crystal & symmetry & measured & method & remark & result \\
\hline
CaSm$_3$Be & No. 221 & - & r2SCAN & 4f moments left out & net magnetization 0.23 μB/atom \\
alpha-PbF$_2$ & - & density = 8.44 g/cm³ (orthorhombic, 298 K), cohesive energy = 244.2 kcal/mol (PbCl2 type) & r2SCAN & - & mass density 8.50 g cm⁻³; energy above the convex hull of competing phases -196 meV/atom; cohesive energy (E$_{coh}$) 4.08 eV atom⁻¹ \\
TiMo$_2$Al & No. 225 & - & r2SCAN & - & calculated VBM–CBM gap 0.00 eV \\
rock-salt HfN & - & volume = 11.53 Å³/atom (diffraction) & PBEsol & - & average volume per atom 11.4 Å^3/atom \\
Fe2RuAl & F-43m & - & r2SCAN & - & E$_f$ -0.26 eV atom⁻¹ \\
alpha-Ti$_3$SiC$_2$ & - & - & r2SCAN, for the best-conducting or the mean polarisation & above a zero of ε1 at 0.80 eV that is too damped to count & E$_{pl}$ of the lowest plasmon mode (best-conducting or average polarization) 18.20 eV \\
PdPtZn$_6$ & No. 123 & - & r2SCAN, from the optical spectrum & - & Drude plasma frequency 6.63 eV \\
CaThF$_6$ & No. 225 & - & HSE06 & - & E$_f$ -4.19 eV atom⁻¹ \\
KNi$_6$Sn$_6$ & No. 166 & - & r2SCAN+rVV10 & - & mass density 7.06 g cm⁻³; cohesive energy (E$_{coh}$) 4.12 eV atom⁻¹; N(E$_F$) 0.719 per eV per atom \\
Cd3Co3Fe2O12 & Ia-3d & - & r2SCAN+U & - & shear modulus of elasticity 48 GPa; Young's modulus of elasticity 130 GPa \\
ZnGa$_2$SiN$_4$ & No. 121 & - & r2SCAN & - & electron band mass 0.26 m0 \\
LiHfCoSn & No. 216 & - & r2SCAN+rVV10 & - & mass density 10.11 g cm⁻³; energy above the convex hull of competing phases 16 meV/atom; cohesive energy (E$_{coh}$) 4.61 eV atom⁻¹ \\